First-principles data

We ran TM on SnBiO2Br (space group I4mm) and found that its average electron effective mass is 0.28 mₑ.

We ran r2SCAN on Ca2RuO4 (space group Pbca) and found that its bulk modulus K is 138 GPa.

As measured, Mo2C (Pbcn) has a bulk modulus of 307 GPa (by high-pressure x-ray diffraction). When orthorhombic dimolybdenum carbide is calculated with r2SCAN, the bulk modulus K is 308 GPa.

When RbLuCuSe3 (space group Cmcm, no. 63) is calculated with r2SCAN+rVV10, the real permittivity ε′ at 633 nm is 3.7 and the imaginary part of the dielectric constant at a wavelength of 633 nm is 1.4.